Q: What does r²SCAN give for CsFeH$_{3}$ (space group No. 194) (remark: the magnetic order is undecided)?
A: The highest magnetic moment on any atom is 2.09 μB, the magnetisation μ$_{0M}$ is 0.00 T, the spin polarization ratio at the Fermi energy (absolute value) is 0.0 % and the energy change from FM to the most stable non-FM ordering is -2 meV per magnetic atom.

Q: What does HSE06 give for Cs$_{2}$KO$_{6}$Os (space group No. 42)?
A: The highest magnetic moment on any atom is 0.82 μB, the magnetisation μ$_{0M}$ is 0.06 T and the energy change from FM to the most stable non-FM ordering is 0.0 meV per magnetic atom.

Task: estimate the r2SCAN+U result for CrSbF8 (space group C2/c) (remark: the magnetic order is undecided).
Answer: highest magnetic moment on any atom 2.42 μB, magnetisation μ$_{0M}$ 0.21 T and energy change from FM to the most stable non-FM ordering 0.0 meV per magnetic atom

Task: estimate the r2SCAN+U result for NiO$_{3}$Pt (space group No. 161).
Answer: highest magnetic moment on any atom 1.66 μB, magnetisation μ$_{0M}$ 0.00 T and energy change from FM to the most stable non-FM ordering -19 meV per magnetic atom

Q: What does r²SCAN give for CuF$_{4}$Li$_{2}$ (space group No. 15)?
A: The highest magnetic moment on any atom is 0.77 μB, the magnetisation μ$_{0M}$ is 0.00 T and the energy change from FM to the most stable non-FM ordering is -1 meV per magnetic atom.

Task: estimate the r2SCAN+U result for CaF$_{6}$Mo (space group No. 2) (remark: the magnetic order is undecided).
Answer: highest magnetic moment on any atom 1.10 μB, magnetisation μ$_{0M}$ 0.17 T and energy change from FM to the most stable non-FM ordering -0.1 meV per magnetic atom

Q: What does r²SCAN give for La2Co2Ni2P3 (space group I-4m2)?
A: The highest magnetic moment on any atom is 0.94 μB, the magnetisation μ$_{0M}$ is 0.00 T, the spin polarization ratio at the Fermi energy (absolute value) is 0.0 % and the energy change from FM to the most stable non-FM ordering is -1 meV per magnetic atom.

Q: What does PBE give for double perovskite HoO$_{6}$RuSr$_{2}$ (remark: 4f moments left out)?
A: The highest magnetic moment on any atom is 1.48 μB, the magnetisation μ$_{0M}$ is 0.00 T and the energy change from FM to the most stable non-FM ordering is -60 meV per magnetic atom.
In the lab, it shows an ordered moment of 6.66 μB (for Ho, at 10 K, by neutron diffraction).